1. Cs2PdBr3F (Amm2): r²SCAN+rVV10 hull distance 23 meV/atom, atomisation energy per atom 3.24 eV atom⁻¹, density 4.38 g/cm^3
2. Re2FeSn3 (Cmmm): DFT-PBEsol volume per atom 19.2 Å^3/atom
3. La2Cu2GeGa (P-6m2): PET-OMat-S (machine-learned potential) elastic constant C44 19.57 GPa, Poisson's ratio (Voigt–Reuss–Hill average) 0.354, longitudinal sound velocity vl (polycrystalline) 3.712 km/s, shear sound speed (polycrystalline) 1.763 km/s, Debye temperature from elastic constants 209.3 K
4. NiAuAg3In (P-6m2), on the lattice of NiAuCu3In: TM electronic DOS in a window of about ±0.2 eV centered on the Fermi energy 0.310 states/eV per atom
5. Nb3Ru3Pd2 (Pmmm): DFT-r2SCAN Im ε_inter at ħω = 0.5 eV 86, Im ε_inter at ħω = 0.75 eV 61, Im ε_inter at ħω = 1 eV 48, Im ε_inter at ħω = 1.25 eV 44, Im ε_inter at ħω = 1.5 eV 40, Im ε_inter at ħω = 2 eV 38
6. Mg4Zn2Ga (R-3m): DFT-r2SCAN (remark: elastically unstable) density 3.60 g/cm^3
7. DyNiIn (P-62m): DFT-r2SCAN ρλ figure of merit along the worst transport axis 20.6 ×10⁻¹⁶ Ω m²
8. CuInZrS3 (P21/m): r²SCAN shifted to the HSE06 gap refractive index along the a axis at 589 nm 3.24, index of refraction along b at a wavelength of 589 nm 3.68, refractive index at 589 nm normal to the ab plane 3.97
9. Ba3Ge6O9N4 (P3): r²SCAN+SOC spin splitting ΔEVB 3 meV, CB spin splitting 0.00 meV
10. Co2As2O5 (P-1): r²SCAN+U ΔHf -1.35 eV atom⁻¹
11. bismuth nickelate (P21/m), (121) surface, terminated by 3 O over O: r²SCAN+U surface energy 0.82 J m⁻²
12. V(110) on Ta2O5(100) (B-type pentoxide structure): r²SCAN+rVV10 (remark: this method failed a lab check: a work of adhesion's change between two substrates) interfacial work of separation 2.89 J m⁻², metal–substrate work of adhesion Wa (not exceeding 2σ_metal) 2.89 J m⁻², wetting angle θ 90.6 degrees
13. SrAu2Sn2 (C2/m), 119Sn Mössbauer spectrum: DFT-r2SCAN Sn IS vs. CaSnO3 or SnO2 1.98 mm/s, Mössbauer quadrupole splitting of tin -0.64 mm/s, electric field gradient Vzz at Sn 7.55 ×10²¹ V/m², tin electric field gradient (EFG) asymmetry parameter 0.36
14. ordered Hg0.5Cd0.5Se (P-4m2), at 300 K: r²SCAN+rVV10 lattice contribution to the thermal conductivity 0.72 W m-1 K-1, isotope-pure lattice thermal conductivity (LTC) 0.72 W m-1 K-1, lattice thermal conductivity at a grain size of 100 nm 0.64 W m-1 K-1, thermal diffusivity of the lattice 0.51 mm²/s, volumetric heat capacity at constant volume 1.40 MJ/(m³ K), heat-capacity-weighted mean anharmonic linewidth relative to frequency (%) 6.1
15. Mn5GaSe8 (F-43m): DFT-r2SCAN volume per atom 22.1 Å^3/atom
16. AlB2-type scandium diboride (P6/mmm): revTPSS unit-cell parameter a 3.132 Å, cell length c 3.493 Å [measured: a = 3.148, c = 3.515 Å (295 K, quoted from earlier work)]
17. Ti2Ag5 (I4/mmm), (110) surface, 4.1 Å film: DFT-PBEsol surface energy 1.48 J m⁻²
18. NbCu (P63/mmc): HISS Debye temperature from elastic constants 312.9 K
19. Ga4BAs4Sb (R3m), on the lattice of Ga4BP4Sb: DFT-PBEsol calculated Eg 0.00 eV
20. BiAsSb2S3Te3 (Pm), on the lattice of ScBiSb2S3Te3: HSE06+D3(BJ) reflectivity at 589 nm 54.99 %, optical constant n at 589 nm 5.672, extinction coefficient at 589 nm 2.427, optical constant n at 193 nm 1.017, extinction coefficient at 193 nm 1.701
21. hexagonal Mg (0001) on a hexagonal GaS (0001) substrate: r²SCAN+rVV10 (remark: this method failed a lab check: work of separation) interfacial work of separation 0.215 J m⁻²
22. Sm0.7Mg0.3O1.35/GaN heterojunction: DFT-r2SCAN (remark: a learned potential made the glass) insulator density 6.205 g/cm^3, ion-clamped dielectric constant of the insulator 3.745
23. Mg2CdZnSe4 (I-42m), Se vacancy, in the growth that favours it most: r²SCAN+rVV10 with HSE06 band edges formation energy at the VBM for charge state +2 -0.52 eV, formation energy at the VBM for charge state +1 1.10 eV, formation energy at the VBM for charge state 0 2.22 eV, formation energy at the VBM for charge state -1 5.15 eV, formation energy at the VBM for charge state -2 8.19 eV
24. Cs2LiPuAt6 (Fm-3m): r²SCAN+rVV10 ΔHf -1.31 eV atom⁻¹
25. sarcopside-type nickel(II) phosphate: r²SCAN+U shifted to the HSE06 gap zero-frequency electronic refractive index 1.76, high-frequency relative permittivity 3.09, optical constant n at 589 nm 1.78, Δn(λ → ∞) 0.063, birefringence Δn at 589 nm 0.068, Abbe number Vd 52
26. MgInSn3 (Ama2): DFT-HSE06 calculated Eg 0.00 eV
27. alpha-VO(TeO3), at 300 K: r²SCAN+U lattice contribution to the thermal conductivity 7.7 W m-1 K-1, isotope-pure lattice thermal conductivity (LTC) 7.7 W m-1 K-1, lattice thermal conductivity at a grain size of 100 nm 4.5 W m-1 K-1, thermal diffusivity of the lattice 3.2 mm²/s, volumetric heat capacity at constant volume 2.42 MJ/(m³ K), heat-capacity-weighted mean anharmonic linewidth relative to frequency (%) 1.4
28. BaAgSeF (P4/nmm), Ba on the Ag site (Ba_Ag): r²SCAN with HSE06 band edges (remark: further charges may be stable) (+/-) CTL above the VBM 2.22 eV, (+/-) CTL below the CBM 0.05 eV
29. tetragonal magnesium orthotitanate, (001) surface: DFT-r2SCAN (remark: may be polar) surface energy 1.98 J m⁻²
30. Ru5Al4Si (P4/mmm): DFT-r2SCAN ΔHf -0.73 eV atom⁻¹
31. K2(N3)Cl (P4/mbm): r²SCAN+SOC r2SCAN band gap with spin-orbit coupling 4.41 eV
32. Ba3Co2RuO9 (Cm): r²SCAN+U max. phonon frequency 736 cm⁻¹, highest zone-center longitudinal optical phonon frequency 731 cm⁻¹, average phonon frequency 324 cm⁻¹, Debye temperature θD from the average phonon frequency 622 K, largest frequency gap in the phonon band structure 13 cm⁻¹, vibrational energy at 0 K 60.3 meV/atom